Computed values

Task: estimate the r2SCAN meta-GGA result for LaZn<sub>3</sub> (R-3m).
Answer: states at the Fermi level per eV per atom of its element (La 5d) 1.14, states at the Fermi level per eV per atom of its element (La 4f) 0.14 and states at the Fermi level per eV per atom of its element (Zn 3d) 0.011

Task: estimate the r2SCAN meta-GGA result for Ba2CoPdN (P4/mmm).
Answer: nearest neighbours (Co–N) 1.78 Å, nearest neighbours (Ba–N) 2.86 Å and nearest neighbours (Ba–Pd) 3.37 Å

Q: What does Boltzmann equation in the hybrid HSE06 give for cavoite (CaV<sub>3</sub>O<sub>7</sub>)?
A: The share of the lattice thermal conductivity that is tunnelling between modes at 300 K by the Boltzmann equation in HSE06 is 9.09 % and the mean width of the phonons, as a share of their frequency, at 300 K by the Boltzmann equation in HSE06 is 1.52 %.

Q: What does r2SCAN meta-GGA give for Hf<sub>0.6</sub>Pr<sub>0.4</sub>O<sub>1.31</sub>N<sub>0.33</sub>/1L-MoSe<sub>2</sub> (remark: a learned potential made the glass; this method failed its lab check)?
A: The insulator density is 8.014 g/cm³ and the insulator's optical permittivity is 4.622.

Task: estimate the r2SCAN meta-GGA result for Ag<sub>2</sub>CdSiSe<sub>2</sub>S<sub>2</sub> (Fmm2) (remark: signs depend on the cell's orientation).
Answer: electrons' part of the Pockels coefficient (r51) 0.77 pm/V, electrons' part of the Pockels coefficient (r23) -1.51 pm/V, electrons' part of the Pockels coefficient (r42) -1.54 pm/V, electrons' part of the Pockels coefficient (r13) 0.81 pm/V and electrons' part of the Pockels coefficient (r33) -0.22 pm/V

Q: What does SG4 give for CsLaTe<sub>2</sub> (R3m)?
A: The mean electronic relative permittivity is 6.131, the long-wavelength refractive index (mean over directions) is 2.476 and the birefringence (extraordinary less ordinary index) is -0.298.

Q: What does r2SCAN meta-GGA give for TlCu(SeO4)2 (R-3)?
A: The magnetisation is 0.13 T.

Task: estimate the r2SCAN meta-GGA result for VCrGaN (P-3m1).
Answer: mean Bader basin volume (V) 9.7 Å³, mean Bader basin volume (Cr) 10.0 Å³, mean Bader basin volume (Ga) 17.5 Å³ and mean Bader basin volume (N) 9.8 Å³

Task: estimate the r2SCAN meta-GGA result for Ti<sub>6</sub>BAs<sub>2</sub> (P-62m).
Answer: volume 15 Å³ per atom

Task: estimate the r2SCAN+rVV10 result for Ba3SiS5 (Pnma).
Answer: energy above hull 0.0 meV/atom, cohesive energy 5.04 eV/atom and density 4.12 g/cm³
In experiments on it, the density is 4.04 g/cm³ (X-ray diffraction).

Task: estimate the HSE06 hybrid DFT result for MgNiFe4O8 (R3m).
Answer: computed band gap 2.7 eV
As measured, MgNiFe4O8 (alloy, Fd-3m) has a band gap of 1.92 eV (nanostructure, UV-visible spectroscopy).

Q: What does r2SCAN+U give for K<sub>2</sub>LiVF<sub>6</sub> (Fm-3m)?
A: The volume is 13 Å³ per atom.

Task: estimate the r2SCAN meta-GGA result for Y<sub>10</sub>Si<sub>3</sub>Se<sub>7</sub> (C2/m).
Answer: plasma frequency 3.91 eV, rms Fermi velocity 6.81 ×10⁵ m/s, resistivity times mean free path 22.6 ×10⁻¹⁶ Ω m², lowest plasma frequency 3.66 eV, highest plasma frequency 4.10 eV and resistivity times mean free path along best axis 20.7 ×10⁻¹⁶ Ω m²

Q: What does r2SCAN meta-GGA give for Mg<sub>2</sub>Cu (Fddd)?
A: The highest phonon energy is 35 meV.

Task: estimate the r2SCAN+rVV10 result for C<sub>7</sub>H<sub>10</sub>O<sub>6</sub> (P2<sub>1</sub>).
Answer: electron effective mass 4.50 electron masses

Q: What does r2SCAN meta-GGA give for Sc2Cu4As5 (I4/mmm)?
A: The volume is 16 Å³ per atom.

Task: estimate the r2SCAN+rVV10 result for BaCu (R-3m).
Answer: permittivity at 633 nm (ε1) -11 and permittivity at 633 nm (ε2) 8.6

Task: estimate the full matrix elements in PBEsol, on HSE06's bands result for CdZnTe<sub>2</sub> (I-42d).
Answer: hole mobility from full matrix elements 120 cm²/(V s)

Q: What does r2SCAN meta-GGA give for Ni2TbGe2 (I4/mmm)?
A: The field gradient Vzz (Ni) is 0.61 ×10²¹ V/m², the field gradient's asymmetry (Ni) is 0.00, the quadrupole coupling size (Ni) is 2.38 MHz, the highest NQR line (Ni) is 1.19 MHz, the field gradient Vzz (Ge) is 7.85 ×10²¹ V/m² and the field gradient's asymmetry (Ge) is 0.00.

Q: What does r2SCAN meta-GGA give for YSc<sub>3</sub>Ir<sub>4</sub> (P4/mmm)?
A: The interband ε2 (0.5 eV) is 72, the interband ε2 (0.75 eV) is 68, the interband ε2 (1 eV) is 60, the interband ε2 (1.25 eV) is 36, the interband ε2 (1.5 eV) is 23 and the interband ε2 (2 eV) is 10.

Task: estimate the DFT (PBEsol) result for the (001) surface of Sr2IrN2 (I4/mmm) (6.2 Å film).
Answer: surface energy 0.8 J/m²

Q: What does r2SCAN meta-GGA give for HfTi<sub>3</sub>Fe<sub>2</sub>Pd<sub>3</sub>Sn<sub>4</sub> (P4<sub>2</sub>mc)?
A: The shear modulus is 58 GPa and the Young's modulus is 151 GPa.

Q: What does r2SCAN+U give for Sr<sub>2</sub>FeAsO<sub>6</sub> (Fm-3m)?
A: The elastic constant (C11) is 297 GPa, the elastic constant (C12) is 118 GPa and the elastic constant (C44) is 130 GPa.

Task: estimate the r2SCAN meta-GGA result for Ni<sub>2</sub>Pd<sub>2</sub>Au (I4/mmm).
Answer: shear modulus 54 GPa and Young's modulus 148 GPa

Q: What does HSE06 hybrid DFT give for interstitial Hf in Hf3O3N2 (Cm)?
A: The transition level above valence band (+4/+3) is 2.60 eV, the transition level below conduction band (+4/+3) is 1.82 eV, the transition level above valence band (+3/+2) is 2.84 eV and the transition level below conduction band (+3/+2) is 1.58 eV.

Q: What does r2SCAN meta-GGA give for Sr2Pd4InSb3 (P-4m2)?
A: The formation energy is -0.8 eV per atom.

Task: estimate the HSE06 hybrid DFT result for a Ca substitutional on Al next to a N-site vacancy in wurtzite aluminium nitride.
Answer: net spin moment (charge +2) 0 μB, net spin moment (charge +1) 1 μB, net spin moment (charge 0) 0 μB, net spin moment (charge -1) 1 μB and net spin moment (charge -2) 0 μB

Task: estimate the r2SCAN+rVV10 with HSE06 band edges result for a Mg-site vacancy in Mg<sub>3</sub>HgTe<sub>4</sub> (P-43m) (remark: further charges may be stable).
Answer: transition level above valence band (+2/0) 0.41 eV, transition level below conduction band (+2/0) 1.57 eV, transition level above valence band (-1/-2) 1.08 eV and transition level below conduction band (-1/-2) 0.91 eV

Task: estimate the r2SCAN meta-GGA result for VRhPtZn (P4mm).
Answer: electrons per atom (filled shells, Zn 3d) 10 and band centre from the Fermi level (filled shells, Zn 3d) -7.38 eV

Q: What does MS2 give for LiTiRhPb (F-43m) (remark: doubtful)?
A: The hole mass (harmonic mean over directions) is 0.917 m_e.

Q: What does r2SCAN meta-GGA give for FeCoSi (Pnma)?
A: The shear modulus is 51 GPa and the Young's modulus is 141 GPa.

Task: estimate the r2SCAN meta-GGA result for rubidium cyanate (RbOCN) (Ima2).
Answer: density 2.91 g/cm³, energy above competing phases 29 meV/atom and cohesive energy 5.08 eV/atom